{"compound": "trigonal GdLuO3", "space_group": "P-3m1, No. 164", "system": "2:2 superlattice", "method": "MACE-MPA-0 (machine-learned potential)", "G_VRH [GPa]": 40.42, "Hill-averaged Young's modulus [GPa]": 111.6, "stiffness matrix element C11 [GPa]": 255.6, "stiffness matrix element C12 [GPa]": 155.3, "stiffness matrix element C13 [GPa]": 103.2, "stiffness matrix element C33 [GPa]": 195.9}
{"compound": "rhombohedral RbLiB2Cl8", "space_group": "R-3, No. 148", "method": "r2SCAN", "convex hull distance ΔE_hull [meV/atom]": 22, "cohesive energy [eV/atom]": 3.57, "crystal density [g/cc]": 2.38}
{"compound": "hexagonal Mg3Rh3Ga2B", "space_group": "P-62m, No. 189", "method": "r2SCAN", "B0 [GPa]": 129}
{"compound": "amorphous Al0.8Nb0.2O1.7 on 4H-SiC", "method": "r²SCAN with hybrid band edges", "remark": "a learned potential made the glass", "valence-band offset ΔEv (barrier for holes from 4H-SiC into Al0.8Nb0.2O1.7) [eV]": 2.939}
{"compound": "FePt2Ni", "space_group": "I-4m2", "system": "(100) surface, 5.6 Å film", "method": "PBEsol", "work function Φ [eV]": 5.07}
{"compound": "monoclinic YSc5N6", "space_group": "C2/m, No. 12", "method": "HSE06+SOC", "S (undoped, τ ∝ 1/DOS, 600 K) [μV K⁻¹]": -411, "S (undoped, τ ∝ 1/DOS, 900 K) [μV K⁻¹]": -305}
{"compound": "cubic Mn2PdS4", "space_group": "Fd-3m, No. 227", "method": "r2SCAN", "ΔHf [eV/atom]": -0.74}
{"compound": "MgAg2MnO4", "space_group": "P2/m", "system": "neutral Mn vacancy, 32-atom cell", "method": "r2SCAN", "remark": "doubtful: the moment doesn't fit the electron count, so bands are partly filled on this k-mesh", "net spin magnetisation per cell [μ_B]": 7.121, "highest spin moment of any atom [μ_B]": 2.830}
{"compound": "hexagonal LaPt5", "space_group": "P6/mmm, No. 191", "system": "V_{Pt}⁰ center, Wyckoff position 2c at (1/3, 2/3, 0), Pt-rich limit", "method": "r2SCAN", "unrelaxed defect formation energy [eV]": 1.24, "change in net magnetic moment [μ_B]": 0.0}
{"compound": "monoclinic Cs4Au2O", "space_group": "C2/m, No. 12", "method": "r2SCAN", "convex hull distance ΔE_hull [meV/atom]": 38, "cohesive energy [eV/atom]": 2.45, "crystal density [g/cc]": 5.85, "formation energy with SOC [eV/atom]": -0.643}
{"compound": "triclinic C8H28AgBiBr8N4", "space_group": "P-1, No. 2", "method": "r²SCAN+rVV10", "EFG Vzz (Ag) [×10²¹ V/m²]": -12.1, "EFG asymmetry parameter η at the Ag site": 0.07, "EFG Vzz (Bi) [×10²¹ V/m²]": 6.09, "EFG asymmetry parameter η at the Bi site": 0.19, "absolute value of eQV_zz/h at the bismuth nucleus [MHz]": 62.1, "highest Bi NQR frequency [MHz]": 10.3}
{"compound": "hexagonal TiAl", "space_group": "P63/mmc, No. 194", "experimental value": "TiAl (phase not stated): band gap 0 eV (metallic, no gap)", "method": "PBEsol", "calculated band gap [eV]": 0.00}
{"compound": "orthorhombic Zn2TiO4(001) surface", "space_group": "Imma, No. 74", "system": "outermost layer Zn, subsurface 2 O, from the bulk band edges", "method": "r2SCAN", "CBM depth below vacuum [eV]": 4.21}
{"compound": "nine-layer rhombohedral BaRuO3", "experimental value": "volume 13.78 Å³/atom (diffraction)", "method": "r2SCAN", "volume [A^3/atom]": 13.8}
{"compound": "amorphous InGaZnO4", "system": "interstitial F", "method": "HSE06", "remark": "this method missed its lab check; a learned potential made the glass; only 3 of 6 sites gave a value; often inside a band", "1σ site-to-site variation in the vertical trap level above EV, charge state change 0 to -1 [eV]": 0.24}
{"compound": "tetragonal CaY2O2", "space_group": "I4/mmm, No. 139", "method": "r²SCAN+rVV10", "equilibrium crystal shape (ECS) elongation": 1, "flatness of the Wulff construction": 1.21, "average surface energy γ_avg of the Wulff particle [J/m²]": 0.804, "5 nm particle formation energy [eV/atom]": -2.361, "sphericity of the Wulff shape": 0.90}
{"compound": "orthorhombic CaLu2O4", "space_group": "Pnma, No. 62", "method": "Boltzmann equation in the hybrid HSE06", "fractional contribution of the wave-like channel to κph at T = 300 K (BTE, HSE06 force constants) [%]": 19.00, "lattice thermal conductivity anisotropy ratio κ_max/κ_min at 300 K (BTE, HSE06)": 2.58, "lattice thermal conductivity along the least conductive direction at 300 K (BTE, HSE06) [W m-1 K-1]": 1.72, "average fractional linewidth Γ/ω at T = 300 K from the HSE06 phonon BTE [%]": 4.50, "average lattice thermal conductivity at 300 K from the Boltzmann transport equation (HSE06) [W m-1 K-1]": 2.66, "κl,avg (HSE06, T = 300 K, grain size 20 nm) [W m-1 K-1]": 1.74}
{"compound": "Ba0.5Ca0.5Zr0.5Hf0.5O3/KTaO3 interface (substrate: Ba0.5Ca0.5Zr0.5Hf0.5O3(001))", "method": "a dielectric-dependent hybrid+SOC", "valence-band offset (Ba0.5Ca0.5Zr0.5Hf0.5O3 minus KTaO3) [eV]": -0.468, "calculated band gap of Ba0.5Ca0.5Zr0.5Hf0.5O3 [eV]": 5.796, "calculated band gap of KTaO3 [eV]": 3.552}
{"compound": "monoclinic V5Se8", "space_group": "C2/m, No. 12", "method": "r2SCAN", "ħω_p [eV]": 0.21, "root mean square (RMS) electron velocity on the Fermi surface [×10⁵ m/s]": 1.09, "plasma frequency along the direction where it is lowest [eV]": 0.16, "maximum plasma energy ħω_p [eV]": 0.26, "spin polarization of the current [%]": 100}
{"compound": "cubic YB6", "space_group": "Pm-3m, No. 221", "system": "B 1s level", "method": "HSE06", "binding energy below the Fermi energy [eV]": 188.02}
{"compound": "rhombohedral CdIn4As4S", "space_group": "R3m, No. 160", "method": "GW (G0W0 from HSE06)", "calculated minimum direct band gap [eV]": 0.59, "spectral weight of the quasiparticle peak at the VBM": 0.74, "renormalisation factor Z at the conduction-band minimum": 0.76, "calculated Eg (with SOC) [eV]": 0.48, "calculated min. direct gap (incl. SOC) [eV]": 0.48}
{"compound": "monoclinic Rb4AuHCl2", "space_group": "P2/m, No. 10", "method": "r²SCAN+rVV10", "EFG Vzz (H) [×10²¹ V/m²]": -0.009, "EFG asymmetry parameter η at the H site": 0.39, "absolute value of eQV_zz/h at the hydrogen nucleus [MHz]": 0.0006, "highest H NQR frequency [MHz]": 0.0005}
{"compound": "orthorhombic Sm2Co3Ga9", "space_group": "Cmcm, No. 63", "method": "PBEsol+DMFT at 600 K with a fixed double counting, paramagnetic", "remark": "4f levels left out; 4f moments left out", "DMFT bandgap Eg in the PM phase [eV]": 0.0, "effective mass enhancement from dynamical mean-field theory": 1.24, "Sommerfeld coefficient γ per formula unit from DMFT [mJ/(mol K²)]": 19.5, "highest DMFT-calculated instantaneous local moment along the quantization axis [μ_B]": 1.40, "largest long-lived local moment along one axis in paramagnetic DMFT [μ_B]": 0.14}
{"compound": "cubic double perovskite Sr2AlTaO6", "method": "HSE06", "ΔHf [eV/atom]": -3.21}